## dmitryivanovite (monocalcium aluminate)
r²SCAN, of the electrons alone, at long wavelengths results
refractive index: 1.678
birefringence Δn: 0.027
experimental value: refractive index = 1.643 (at 589 nm, single value), size of the birefringence = 0.02 (single crystal, at 589 nm)

## B2 ruthenium aluminide (space group Pm-3m)
PBEsol results
lattice constant a: 2.976 Å
theoretical density: 8.065 g cm⁻³
average nearest-neighbour interatomic distance: 2.578 Å
average distance from Al to its 8 nearest neighbors: 2.578 Å
experimental value: a = 2.992 Å (diffraction), density = 7.95 g/cm³ (B2)

## Co2 O12 Sr3 Te2 (space group P1)
r²SCAN+rVV10 results
theoretical density: 5.81 g cm⁻³
formation energy with respect to competing phases: 104 meV per atom
crystal binding energy relative to isolated atoms: 4.81 eV atom⁻¹

## Ag1 Cu1 Sn3 (space group P3m1)
AM05 results
remark: doubtful: it includes the strain energy of another functional's geometry
heat of formation: 0.1 eV atom⁻¹

## Ir1 Si1 Th1 (space group P4/nmm)
r2SCAN results
heat of formation: -0.9 eV atom⁻¹

## Ge1 Mg1 O8 P2 (space group C2/m)
r2SCAN results
average volume per atom: 10 Å3/atom

## Ag1 Cl6 Cs2 Rh1 (space group Fm-3m)
r²SCAN+rVV10 results
magnetic moment: 0.0 μB/atom

## RaV2H6 (space group Fd-3m)
r2SCAN results
theoretical density: 5.49 g cm⁻³
formation energy with respect to competing phases: -6 meV per atom
crystal binding energy relative to isolated atoms: 3.17 eV atom⁻¹